DFT results

According to DFT-r2SCAN, Sc$_2$RuMg$_2$ (space group I4/mmm, tetragonal) has a V/N of 20.6 Å³ per atom. At the OFR2 level, Cs$_2$TlInF$_6$ (space group Fm$\bar{3}$m, cubic) shows a V/N of 20.7 Å³ per atom. According to DFT-r2SCAN, Ba$_4$NiO$_5$ (space group P4/nmm, tetragonal) has a V/N of 18.7 Å³ per atom. At the DFT-r2SCAN level, CaB$_4$Se$_7$ (space group Pmn2$_1$, orthorhombic) shows a V/N of 19.2 Å³ per atom. At the DFT-r2SCAN level, Ba13W10O39 (space group R-3m) shows a V/N of 13.9 Å³ per atom. At the RPBE level, mullite-type Bi$_2$Ga$_4$O$_9$ shows a V/N of 14.2 Å³ per atom. In the lab, it shows a volume of 12.27 Å³/atom (293 K, diffraction). According to DFT-PBEsol, InGaAl8As4Bi6 (space group No. 6) has a V/N of 28.6 Å³ per atom. At the r²SCAN+U level, Li$_2$NiZrO$_4$ (space group I$\bar{4}$m2, tetragonal) shows a V/N of 9.6 Å³ per atom. At the r²SCAN+rVV10 level, Cs$_2$RbInO$_3$ (space group C2/m, monoclinic) shows a V/N of 23.5 Å³ per atom. According to DFT-HSE06, Ca2Rh (space group I4/mcm) has a V/N of 26.0 Å³ per atom. According to SevenNet-l3i5 (machine-learned potential), Sc$_2$O (space group P6$_3$mc, hexagonal) has a V/N of 15.2 Å³ per atom. According to PET-OMat-S (machine-learned potential), GaGe$_2$Sb (space group I$\bar{4}$2d, tetragonal) has a V/N of 27.2 Å³ per atom. According to r²SCAN+U+rVV10, KZnVCl6 (space group C2/c) has a V/N of 25.7 Å³ per atom. According to rev-vdW-DF2, In$_5$Ga$_3$Te$_4$Se$_4$ (space group P3m1, trigonal) (at 4 GPa) has a V/N of 27.7 Å³ per atom. According to DFT-r2SCAN, DyCd$_2$ (space group P6/mmm, hexagonal) has a V/N of 24.0 Å³ per atom. According to DFT-r2SCAN, Ta2Cr4Ge3C3 (space group C2/c) has a V/N of 12.3 Å³ per atom.